Calculated properties

We ran r2SCAN on the Mo2WO6(001) surface in P42/mnm (t_film = 12.1 Å) and found that its specific surface energy is 1.39 J m⁻².
We ran r2SCAN on AlIr4B3 in Pmmm and found that its 5d orbital population per Ir atom (occupied states) is 7.9, its normalized first moment of the occupied Ir 5d projected density of states about EF is -4.29 eV, its 3p orbital population per Al atom (occupied states) is 2.1, its normalized first moment of the occupied Al 3p projected density of states about EF is -5.65 eV, its 2p orbital population per B atom (occupied states) is 2.4 and its normalized first moment of the occupied B 2p projected density of states about EF is -5.66 eV.
When Ir3Rh5 in P4/mmm is calculated with r2SCAN, the 11 component of the elastic stiffness tensor in Voigt notation is 595 GPa, the 12 component of the elastic stiffness tensor in Voigt notation is 141 GPa, the 13 component of the elastic stiffness tensor in Voigt notation is 218 GPa, the 33 component of the elastic stiffness tensor in Voigt notation is 505 GPa, the 44 component of the elastic stiffness tensor in Voigt notation is 222 GPa and the 66 component of the elastic stiffness tensor in Voigt notation is 151 GPa.
We ran r2SCAN+SOC on Li3MgCO7P in P21 and found that its hole-band spin splitting is 1 meV and its spin-splitting energy ΔE (CB) is 0.00 meV.
When Sn2TlCsCl6 in C2/c is calculated with r2SCAN+rVV10, the average Cs Bader charge is 0.88 e, the average Tl Bader charge is 0.74 e, the average Sn Bader charge is 1.27 e and the average Cl Bader charge is -0.69 e.
We ran r2SCAN on Ce2RhIr in P21/m and found that its N(EF) including spin-orbit coupling is 1.27 per eV per atom.
When PbMo3O14P2 in P21/m is calculated with r2SCAN+U, the average Pb Bader charge is 1.61 e, the average Mo Bader charge is 2.75 e, the average P Bader charge is 3.90 e and the average O Bader charge is -1.26 e.
When Ni2Si/InGaAs2(110) is calculated with r2SCAN with HSE06 band edges (remark: this method failed a lab check: a barrier's change between two contacts on one III–V crystal; this method failed a lab check: a barrier's change between two nitrides or other such compounds on Si or Ge), the φBn is -0.07 eV and the φBp is 0.59 eV.
When W2As3 in P21/m is calculated with r2SCAN, the theoretical energy gap including spin-orbit interaction is 0.00 eV. Measurements on W2As3 (C2/m) find a band gap of 0 eV (metallic, no gap).
We ran r2SCAN on AlMgBa in Pnma and found that its EFG tensor eigenvalue Vzz for Ba is 8.75 ×10²¹ V/m², its electric field gradient asymmetry η at the barium nucleus is 0.59, its Ba NQCC (absolute value) is 49.9 MHz, its max. NQR freq. (Ba) is 26.4 MHz, its EFG tensor eigenvalue Vzz for Mg is 0.10 ×10²¹ V/m² and its electric field gradient asymmetry η at the magnesium nucleus is 0.93.
We ran PET-MAD-S 1.6 (machine-learned potential) on gallium nitride ((10-10) biaxial strain, ε = +1%) and found that its minimum optical phonon frequency ω_min at the Γ point (imaginary modes negative) is 141.7 1/cm.
When a Sn dopant on an In site (next to 2 In and 10 Sr) in In3Sr7O2 in P2/m (1/6 substitution) is calculated with r2SCAN, the electronic DOS in a window of about ±0.4 eV centered on the Fermi energy is 0.307 states/eV per atom.
We ran r2SCAN on Ir2TiMg2 in Cmmm and found that its L* is 81, its colour parameter a* is 0.00, its b* coordinate in CIELAB colour space is 4 and its CIELAB chroma C* is 4.
When aluminum antimonate in Cmmm is calculated with r2SCAN, the ωLO,max is 842 1/cm.
When P63/mmc Ti2AlN(0001) on Fm-3m Ir(111) is calculated with r2SCAN+rVV10, the work of separation (WoS) is 6.54 J m⁻², the closest atomic contact across the interface is 2.40 angstrom and the work function difference (Ti2AlN minus Ir) is -0.71 eV.
When La2IrPt3Sn4 in P-4m2 is calculated with r2SCAN, the orbital-resolved DOS at EF for La 5d (eV⁻¹ per La atom) is 0.76, the orbital-resolved DOS at EF for La 4f (eV⁻¹ per La atom) is 0.10, the orbital-resolved DOS at EF for Ir 5d (eV⁻¹ per Ir atom) is 1.17, the orbital-resolved DOS at EF for Pt 5d (eV⁻¹ per Pt atom) is 0.30, the orbital-resolved DOS at EF for Sn 5s (eV⁻¹ per Sn atom) is 0.032 and the orbital-resolved DOS at EF for Sn 5p (eV⁻¹ per Sn atom) is 0.35.
We ran r2SCAN on ordered GaP0.25As0.25Sb0.5 in Pmm2 (-1.5% uniaxial deformation along [010]) and found that its strain-induced change in total energy is 1.986 meV/atom and its longitudinal stress in uniaxial tension (+) or compression (−) is -1.706 GPa.
We ran PET-MAD-S 1.6 (machine-learned potential) on GaCu2Ti in P4/mmm (remark: without LO-TO splitting) and found that its maximum zone-center phonon frequency (no LO-TO splitting) is 293 1/cm.
When PaFeKO5 in C2/c is calculated with r2SCAN+U, the magnitude of the spin contribution to the iron magnetic moment in the presence of SOC is 3.19 μB.
When Rh(001) on Sc2Si2O7(111) (thortveitite structure) is calculated with r2SCAN+rVV10 with HSE06 band edges, the φBn is 2.68 eV.
We ran r2SCAN on Sc4RuPt3 in P4/mmm and found that its EFG tensor eigenvalue Vzz for Ru is 5.18 ×10²¹ V/m², its electric field gradient asymmetry η at the ruthenium nucleus is 0.00, its Ru NQCC (absolute value) is 57.7 MHz and its max. NQR freq. (Ru) is 17.3 MHz.
We ran r2SCAN on CuNaK2F6 elpasolite and found that its 3p orbital population per K atom (occupied states) is 6.0, its barycentre of the filled part of the K 3p band referenced to the valence band edge Ev is -9.92 eV, its 3d orbital population per Cu atom (occupied states) is 8.7, its barycentre of the filled part of the Cu 3d band referenced to the valence band edge Ev is -3.10 eV, its 2p orbital population per F atom (occupied states) is 5.7 and its barycentre of the filled part of the F 2p band referenced to the valence band edge Ev is -1.71 eV.
We ran r2SCAN on Mo2BiAgO8 in I-4 and found that its electron effective mass in the ab plane is 1.2 mₑ and its electron effective mass along c is 48 mₑ.
We ran PBEsol on the Ag5ScY4(110) surface in P4/mmm (t_film = 5.0 Å) and found that its specific surface energy is 1.12 J m⁻².